Calculated properties

Calculations on RbFeO2 [Ima2] with r2SCAN linear response, Monte Carlo yield a Néel point calculated by the linear-response method of 1047 K.
With HSE06 (with r2SCAN's spin-orbit coupling added), we obtain for dolomite CaMg(CO3)2 (gap: HSE06, wavelength: 589, thickness: 500) a calculated band gap with SOC of 7.21 eV and a calculated lowest direct gap minus fundamental gap (SOC included) of 0.47 eV.
With PBE, we obtain for hcp Li a ρλ perpendicular to the c-axis of 9.354 10⁻¹⁶ Ω m² and an out-of-plane (c-axis) ρλ product of 9.980 10⁻¹⁶ Ω m².
Calculations on NiBiSe [P2_13] with PBEsol yield a calculated band gap of 0.00 eV.
With r2SCAN+rVV10, we obtain for Cs3AuO2 [Ibam] a ρ_calc of 6.14 g/cm3 and an atomization energy per atom of 3.05 eV atom⁻¹.
With PET-OMAD-S (machine-learned potential), we obtain for InI [Cmcm] a VRH shear modulus G of 9.83 GPa, a VRH Young's modulus of 25.07 GPa, a Hill-averaged Poisson ratio of 0.276, a longitudinal sound velocity vl (polycrystalline) of 2.336 km s⁻¹, a vt (polycrystal) of 1.300 km s⁻¹ and an elastic-constant Debye temperature TD of 132.4 K.
With r2SCAN, we obtain for Ac2BiAs [P4/mmm] a volume of 37.4 A^3/atom.
Calculations on CeRhAs [P-6m2] with r2SCAN yield a total magnetic moment per atom of 0.00 μB per atom.
With r2SCAN, we obtain for Rb4Ta3SbO12 [R-3m] a formation enthalpy of -2.56 eV atom⁻¹.
With r2SCAN, we obtain for Cs3YF6 [R-3c] a ρ_calc of 4.17 g/cm3, a decomposition energy ΔEd (compound minus competing phases) of 9 meV/atom and an atomization energy per atom of 4.70 eV atom⁻¹.
With HSE06, we obtain for a (001)-oriented β-Ag2Te surface [P2_1/c] (11.4 Å thick film) a calculated band gap of 0.36 eV. In the lab, bulk Ag2Te (P21/c) shows a band gap of 0.01 eV (absorption derived from THz-to-UV reflectivity).
Calculations on CaCd3O4 [Pm-3m] with PBE+D3 (remark: doubtful) yield a D(E) averaged from about 0.4 eV below to about 0.4 eV above EF of 0.026 states/eV per atom.
With r2SCAN, we obtain for UMnSbN [P4/nmm] a ρ_calc of 9.10 g/cm3, a decomposition energy ΔEd (compound minus competing phases) of 11 meV/atom, an atomization energy per atom of 4.99 eV atom⁻¹ and a DOS at the Fermi level of 0.35 per eV per atom.
Calculations on wurtzite ZnS [P63mc] (at 2.5 GPa) with PBE yield a directional harmonic mean hole mass ⟨1/mh*⟩⁻¹ of 0.442 mₑ. Experiment gives ZnS (P63mc) at ambient pressure a hole mass of 1.4 m_e (along c, top).
With HSE06 defect energies in mass action, we obtain for aluminum-doped 4H-SiC with a doping concentration of 10^20.25 cm⁻³, grown at 2100 °C, an anion share of 1 and a hydrogen pressure of 10^−1 bar (remark: hydrogen from H2 or its compound with the anion, whichever gives it the lower chemical potential) a log₁₀ of the hole density in cm⁻³ of 19.29 and a thermodynamic supersaturation of 0.0494 eV.
With PBEsol, we obtain for ZnSe a calculated band gap of 1.24 eV. In the lab, it shows a band gap of 2.58 eV (298 K).
With PBEsol, we obtain for NaMgAs [P4/nmm] (+2% biaxial strain in the (001) plane) a directional harmonic mean hole mass ⟨1/mh*⟩⁻¹ of 0.247 mₑ, an elastic strain energy of 3.444 meV/atom and a direction-averaged in-plane stress σip (positive for tension) of 1.313 GPa.
With r2SCAN, we obtain for C15 TaV2 [Fd-3m] a D(E) averaged from about 0.2 eV below to about 0.2 eV above EF of 1.306 states/eV per atom.
With HSE06, we obtain for NiSe2I2Br4 [P-1] a calculated band gap of 2.08 eV.
With r2SCAN+U+rVV10, we obtain for MoCl3 [P6_3/mcm] a total magnetic moment per atom of 0.00 μB per atom.
With PBEsol, we obtain for a sheet of GaSe an E_vac − E_CBM of 3.80 eV.
Calculations on TaMoC2 [P-6m2] with r2SCAN (remark: without LO-TO splitting) yield a top zone-centre optical mode of 722 cm^-1.
With r2SCAN+rVV10, we obtain for Cs3Te2Cl2 [I4/mmm] a hyperbolic bandwidth of 2.66 eV and a lowest plasma energy Ep over electric-field directions of 0.01 eV.
With r2SCAN, we obtain for C2H [P-3m1] a formation enthalpy of -0.04 eV atom⁻¹.
With PBEsol, we obtain for CsCl-type MgPd [Pm-3m] a ρ_calc of 7.001 g/cm3, a mean NN distance of 2.721 Å, a lattice parameter along the a axis of 3.142 Å and an average of the 8 shortest interatomic distances from the Pd site of 2.721 Å. In the lab, it shows a = 3.17 Å (B2).
Calculations on RbTaO2Cl2 [P4/mmm] with r2SCAN+rVV10 yield a formation enthalpy of -2.52 eV atom⁻¹.
With vdW-DF3-opt2, we obtain for RbKO [R-3m] a formation enthalpy of -1.15 eV atom⁻¹.
With PBE, we obtain for CsCu3O2 [P-3m1] a total magnetic moment per atom of 0.00 μB per atom.
Calculations on ZrWTi2C4 [I-4m2] with PET-MAD-S 1.6 (machine-learned potential) yield a formation enthalpy of -0.76 eV atom⁻¹.
With HSE06, we obtain for BaAl2O4 [P6_322] a calculated smallest valence-to-conduction band separation at the same k-point of 5.76 eV, a ρ_calc of 4.06 g/cm3 and a decomposition energy ΔEd (compound minus competing phases) of -28 meV/atom. When BaAl2O4 (P63) is measured, the band gap is 5.8 eV (approximate) and the density is 3.99 g/cm³.
With HSE06, we obtain for BaSrPb [Pnma] a calculated smallest valence-to-conduction band separation at the same k-point of 0.45 eV.
Calculations on CdCN2 [R-3m] with HSE06@PBE yield a calculated band gap of 3.54 eV.